DFT results

L12 Pd₃Fe, substitutional Pt on the Fe site, on 1 of 8 sublattice sites by PBEsol -> N(E) within ~0.4 eV of EF 1.011 states/eV per atom, spin polarisation near the Fermi level -41.28 %, net spin magnetic moment per cell 30.52 Bohr magnetons, maximum site-projected spin moment 3.348 Bohr magnetons
C₁₀H₁₀FeN₄O₁₀ in #2 by r²SCAN+rVV10 -> average volume per atom 10 A^3/atom; vs measured: volume = 10.39 Å³/atom (298 K, diffraction)
a-Ge–P–Se–S (23 at.% Ge, 7 at.% P, 39 at.% Se and 31 at.% S) by r²SCAN+rVV10 (remark: a learned potential made the glass) -> harmonic cV at 100 K 0.242 kJ/(kg K), harmonic cV at 150 K 0.305 kJ/(kg K), harmonic cV at 200 K 0.343 kJ/(kg K), harmonic cV at 250 K 0.365 kJ/(kg K), harmonic cV at 300 K 0.379 kJ/(kg K), harmonic cV at 400 K 0.395 kJ/(kg K)
InYSr in #139 by r2SCAN -> average partial charge on strontium by Bader partitioning 1.27 e, average partial charge on yttrium by Bader partitioning 0.95 e, average partial charge on indium by Bader partitioning -2.20 e
Hf2Ni2AlBi in I-42d by r2SCAN (remark: without LO-TO splitting) -> highest phonon wavenumber at q = 0 (without LO–TO splitting) 326 cm^-1
Sr4NiRh2C5 in C2/m by r2SCAN -> B0 74 GPa
Mo₄ZrSc in #216 by r2SCAN -> electron occupation of the 3d subshell per scandium atom 1.7, EF-referenced center of mass of the occupied Sc 3d partial DOS -1.29 eV, electron occupation of the 4d subshell per zirconium atom 2.9, EF-referenced center of mass of the occupied Zr 4d partial DOS -1.41 eV, electron occupation of the 4d subshell per molybdenum atom 5.3, EF-referenced center of mass of the occupied Mo 4d partial DOS -2.07 eV
sodium metaphosphate in #2, 300 K by r2SCAN -> heat capacity at constant volume (Cv) 2.22 MJ/(m³ K)
C₄H₃N₃ in #7, +1.5% strain applied along the [001] axis by N12 (remark: doubtful) -> CBM effective mass 3.45 m₀
RhCoZr₂ in #31 by r2SCAN -> density of states at the Fermi level 0.49 per eV per atom
CaNb2F11 in Ibam by r2SCAN -> average volume per atom 14 A^3/atom
Li2Mg8Ni in C2/m by r2SCAN -> closest Mg–Ni contact distance 2.64 Å, closest Li–Mg contact distance 2.81 Å
Ag2SiO3 in P212121 by r2SCAN (remark: signs depend on the cell's orientation) -> piezoelectric strain constant d14 2.2 pC/N, piezoelectric strain constant d25 -2.7 pC/N, piezoelectric strain constant d36 17.6 pC/N
MgCd₆Te₇ in #160 by PBEsol -> softest optical mode frequency at q = 0 (negative if unstable) 16.04 cm^-1, average lattice thermal conductivity at 300 K 4.070 W/(m·K), phonon thermal conductivity κph in the plane normal to c at 300 K 4.244 W/(m·K), κL along the c axis at 300 K 3.722 W/(m·K), isotropic average of the lattice thermal conductivity tensor at 300 K in the absence of isotopic disorder 4.128 W/(m·K)
rhombohedral boron carbide in #166, C vacancy, site 3a: 0 0 0 by r²SCAN with HSE06 band edges -> zero-phonon line energy E_ZPL for capture of a hole by the defect with charge -1 1.59 eV, lattice relaxation energy for hole capture by the -1 charge state 0.16 eV, ⟨ħω⟩ (h⁺ capture, initial q = -1) 81 meV, lower bound on the HR factor for hole capture at charge -1 2.0, ΔEb (classical, nonradiative hole capture, q = -1) 3.16 eV, peak emission energy Eem for hole capture at charge -1 (if radiative) 1.43 eV
Al₃MnY in #62 by r2SCAN -> closest Mn–Al contact distance 2.47 Å, closest Y–Mn contact distance 3.07 Å
PtMg₅ in #51 by r2SCAN -> Pt 5d contribution to N(EF) in states per eV per Pt atom 0.13
K₃BAs₂ in #15, holes by HSE06 + SOC -> peak relaxation-time-normalized power factor at 300 K with S at least 100 μV K⁻¹ in absolute value 4.3 ×10¹⁰ W/(m K² s)
Y3GaO6 in Cmc21 by DD-RSH-CAM with spin-orbit coupling -> calculated DD-RSH-CAM minimum direct gap minus fundamental gap 0.11 eV
AlInZnS₄ in #82, -3% equibiaxial strain in (100) by PBEsol (remark: without LO-TO splitting) -> highest phonon wavenumber at q = 0 (without LO–TO splitting) 457 cm^-1
BiYAg₂Te₄ in #10 by vdW-DF-C09 -> E_f -0.5 eV/atom
Ca4Mg4Fe3H22 in P-43m by r2SCAN -> electron DOS effective mass 0.93 m₀, Nc at 300 K 2.3e+19 per cm³, energy separation between the two lowest conduction bands 0.16 eV, effective hole mass 12 m₀, mdh* 24 m₀, effective DOS Nv (T = 300 K) 2.9e+21 per cm³
C₁₆H₄₀CuN₁₄ in #87 by r²SCAN+rVV10 -> onset of opposite-spin states below the top of the valence band 0.62 eV, opposite-spin conduction band edge above the CBM 2.66 eV
Ir₅Mg₂B₂P in #127 by r2SCAN -> reflectance at 450 nm 47 %, reflectance at 550 nm 46 %, reflectance at 633 nm 45 %, reflectance at 650 nm 45 %